Task: estimate the r²SCAN result for Cs2NaTcCl6 [Fm-3m].
Answer: calculated E_g 0.63 eV

Q: What does HSE06 with spin-orbit coupling give for Hg2W2TeSe3 [P3m1]?
A: The calculated E_g is 1.02 eV.

Q: What does G0W0 with spin-orbit coupling give for LiTlMg2Te3 [P3m1]?
A: The calculated E_g is 2.47 eV.

Task: estimate the GGA-PBEsol result for Zr2Ge2SeS [P4mm].
Answer: calculated E_g 0.00 eV

Q: What does GGA-PBE give for LaMgCu [P-62m]?
A: The calculated E_g is 0.00 eV.

Q: What does HSE03 give for anatase titanium(IV) oxide?
A: The calculated E_g is 3.28 eV.
When TiO2 (I41/amd) is measured, the band gap is 3.2 eV (anatase, bulk).

Q: What does r²SCAN+D3(BJ) give for B3 magnesium monosulfide?
A: The calculated E_g is 4.24 eV.

Q: What does HSE give for RbBa2Ta3O10 [I4mm]?
A: The calculated E_g is 1.95 eV.

Task: estimate the r²SCAN result for KTi2Ni3Sb3 [P3m1].
Answer: calculated E_g 0.00 eV

Task: estimate the HSE result for RaSrAs2 [P63/mmc].
Answer: calculated E_g 0.38 eV

Q: What does mBJ give for wurtzite cadmium(II) telluride [P63mc] (at 3 GPa)?
A: The calculated E_g is 1.95 eV.
In the lab, CdTe (wurtzite, P63mc) shows a band gap of 1.53 eV (nanostructure, micro-photoluminescence).

Task: estimate the HSE result for nitronium nitrate (N2O5) [P63/mmc].
Answer: calculated E_g 3.12 eV

Task: estimate the GGA-PBE result for NaTlPtS2 [Cmc21].
Answer: calculated E_g 0.52 eV

Task: estimate the HSE result for aluminium triiodide [P21/c].
Answer: calculated E_g 4.04 eV

Q: What does GW (G0W0 from PBE) give for K3BrO [Pm-3m]?
A: The calculated E_g is 2.05 eV.

Q: What does vdW-DF give for 2H-zinc monosulfide (-2% uniaxial strain along [0001])?
A: The calculated E_g is 2.13 eV.
Experimentally, unstrained ZnS (2H, P63mc) has a band gap of 3.91 eV (2 K, gap at Gamma).